HSE06+D3(BJ) gives selenium [R-3] a calculated Eg^dir of 2.288 eV. When Se (P3221) is measured, the smallest direct gap is 1.95 eV (at an unstated temperature).
HSE06 predicts that Cd2SrO3 [Immm] has a net spin moment of 0.00 Bohr magnetons per atom.
r2SCAN predicts that WAl6Ca4O16 [I-4] has a cohesive energy with SOC of 6.26 eV/atom.
r2SCAN+rVV10 predicts that LiI7 [P-1] has a cohesive energy of 1.78 eV/atom, a calculated density of 4.51 g cm⁻³ and a formation energy per atom including spin-orbit coupling of -0.302 eV/atom.